{"compound": "Ta2W6NbCr", "space_group": "Amm2", "method": "r2SCAN+rVV10", "volume [Å³ per atom]": 16}
{"compound": "Tl2Hg3Te4", "space_group": "C2/c", "lab value": "volume = 31.42 Å³/atom (293 K, diffraction)", "method": "MS2", "volume [Å³ per atom]": 31}
{"compound": "Pd5Ga3", "space_group": "Pbam", "lab value": "volume = 14.35 Å³/atom (diffraction)", "method": "r²SCAN", "volume [Å³ per atom]": 15}
{"compound": "La4CrOSe6", "space_group": "Pmn2_1", "method": "r²SCAN", "volume [Å³ per atom]": 25}
{"compound": "HfS2", "space_group": "Pbcn", "method": "r²SCAN", "volume [Å³ per atom]": 22}
{"compound": "BaCu2TiTe3Se", "space_group": "P1", "method": "GGA-PBEsol", "volume [Å³ per atom]": 29}
{"compound": "PrIrPt", "space_group": "Imma", "method": "GGA-PBEsol", "volume [Å³ per atom]": 18}
{"compound": "Sr2Ni3Si2", "space_group": "Pmma", "method": "r²SCAN", "volume [Å³ per atom]": 19}
{"compound": "Sc4GeBiTe2", "space_group": "P2/m", "method": "r2SCAN+rVV10", "volume [Å³ per atom]": 25}
{"compound": "K3La3HfTe8", "space_group": "R-3m", "method": "r2SCAN+rVV10", "volume [Å³ per atom]": 39}
{"compound": "HfCdZn4", "space_group": "P4/mmm", "method": "GGA-PBEsol", "volume [Å³ per atom]": 16}
{"compound": "BaPtZnIn", "space_group": "R3m", "method": "HSE", "volume [Å³ per atom]": 27}
{"compound": "C6H10Cl4N4Pt", "space_group": "P-1", "system": "at 0.5 GPa", "lab value": "C6H10Cl4N4Pt (P-1) at ambient pressure: volume = 12.77 Å³/atom (293 K, diffraction)", "method": "PET-OMat-S+D3(BJ) (machine-learned potential)", "volume [Å³ per atom]": 12}
{"compound": "RbMgSbI6", "space_group": "P312", "system": "at a pressure of 2 GPa", "method": "GGA-PBEsol", "volume [Å³ per atom]": 39}
{"compound": "Mo2RhCu", "space_group": "Pmmm", "method": "GGA-PBEsol", "volume [Å³ per atom]": 14}
{"compound": "Mg2Co", "space_group": "I4/mcm", "method": "r²SCAN", "volume [Å³ per atom]": 17}
{"compound": "NaLiTeF6", "space_group": "P4_2nm", "method": "r²SCAN", "volume [Å³ per atom]": 13}
{"compound": "YxIn1−xTaO4 (x = 0.25)", "space_group": "P2/c", "system": "statistically disordered mixed crystal", "method": "r²SCAN", "volume [Å³ per atom]": 12}
{"compound": "Ca6Ga2N", "space_group": "Fm-3m", "method": "r²SCAN", "volume [Å³ per atom]": 26}
{"compound": "Ag2HgCl2Br2", "space_group": "C2", "method": "Hartree-Fock", "remark": "doubtful: it relaxed to a cell whose proportions differ from the given one's by over 8%", "volume [Å³ per atom]": 40}
{"compound": "AgPN2", "space_group": "I-42d", "method": "r2SCAN+rVV10", "volume [Å³ per atom]": 11}
{"compound": "CaCuO2", "space_group": "P4/mmm", "method": "r²SCAN", "volume [Å³ per atom]": 12}
{"compound": "Ir3PtPd", "space_group": "R3m", "system": "at a pressure of 2.5 GPa", "method": "SevenNet-l3i5 (machine-learned potential)", "volume [Å³ per atom]": 15}
{"compound": "NaLiSeO4", "space_group": "I-4", "method": "GGA-PBEsol", "volume [Å³ per atom]": 15}
{"compound": "YGe2TaO8", "space_group": "I-4m2", "system": "+3% [001] uniaxial strain", "method": "GGA-PBEsol", "volume [Å³ per atom]": 12}
{"compound": "TaSi", "space_group": "I4_1/amd", "method": "mBEEF", "volume [Å³ per atom]": 15}
{"compound": "MoAlN2", "space_group": "P3m1", "method": "r²SCAN", "volume [Å³ per atom]": 11}
{"compound": "SnO2", "space_group": "Pbca", "lab value": "SnO2 (P42/mnm): volume = 11.91 Å³/atom (diffraction)", "method": "GGA-PBEsol", "volume [Å³ per atom]": 13}
{"compound": "LaIrSe3", "space_group": "Pnma", "method": "r²SCAN", "volume [Å³ per atom]": 22}
{"compound": "RhTh4Se2S", "space_group": "P2/m", "method": "r2SCAN+rVV10", "volume [Å³ per atom]": 26}
{"compound": "FePt2Ga", "space_group": "I4/mmm", "method": "GGA-PBEsol", "volume [Å³ per atom]": 14}
{"compound": "Mg2ScPd2", "space_group": "C2/m", "method": "HSE", "volume [Å³ per atom]": 18}